DFT results

Within r²SCAN, Au4ZnGa2 (R-3m) is found to have a N(E_F) with SOC of 0.27 per eV per atom.
Within r2SCAN+rVV10 with HSE06 band edges, the La2Hf2O7(110)/GaSb(110) heterojunction is found to have a hole barrier from La2Hf2O7 into GaSb of -3.18 eV and an electron barrier from GaSb into La2Hf2O7 of 2.11 eV.
tetragonal ordered Sc0.5Al0.5N (No. 115) (-2% biaxial strain in the (001) plane) was studied in PET-OMat-S+D3(BJ) (machine-learned potential), where its strain-induced change in total energy equals 6.477 meV atom⁻¹ and its half-trace of the in-plane stress tensor (compression negative) equals -4.361 GPa.
orthorhombic Er2Cu2O5 (No. 33) was studied in r2SCAN+U, where its average volume per atom equals 12.7 Å^3/atom. In experiments on it, the volume is 12.95 Å³/atom (diffraction).
Neutral Al on the Cu site (Al_Cu) in tetragonal LiCuAl2Se4 (No. 82) (64-atom cell) was studied in r²SCAN, where its average nearest-neighbor outward relaxation at the defect site equals 0.362 Å and its max. displacement of host atoms equals 0.363 Å.
Within r²SCAN, orthorhombic PdAuZn2 (No. 51) is found to have a N(E_F) with SOC of 0.26 per eV per atom.
BiCl3 (R-3c) (gap: G0W0, wavelength: 248, period: 100, width: 30, height: 150) was studied in r2SCAN with the gap of G0W0 from r2SCAN, with independent particles, where its real part of the film's complex refractive index at 248 nm equals 2.89 and its extinction coefficient k of the film at 248 nm equals 0.71.
Within r2SCAN+rVV10, monoclinic Cs2SnBr4Cl2 (No. 12) is found to have an electric field gradient V_zz at Br of 38.4 ×10²¹ V/m², a quadrupole asymmetry parameter for bromine of 0.10, a magnitude of e²qQ/h at the Br site of 287 MHz, a Br NQR frequency ν_NQR (highest line) of 144 MHz, an electric field gradient V_zz at Cl of 17.7 ×10²¹ V/m² and a quadrupole asymmetry parameter for chlorine of 0.10.
Within r²SCAN, MgRhOsO6 (P42nm) is found to have a CBM effective mass of 0.99 m_0.
orthorhombic Li2PuO4 (No. 62) was studied in r2SCAN+U, where its ΔE_hull equals 14 meV atom⁻¹ and its ρ equals 6.71 g/cm³.
Within r2SCAN+rVV10, the InGaP2(100) [zincblende (110)]/cubic CdS(110) heterojunction (remark: not checked against measurements) is found to have a hole barrier from InGaP2 into CdS of 0.86 eV and an electron barrier from CdS into InGaP2 of 0.72 eV.
alpha-Zr (no spin) was studied in r2SCAN+rVV10, where its average volume per atom equals 23.3 Å^3/atom. Experiment gives Zr (P63/mmc) a volume of 23.28 Å³/atom (diffraction).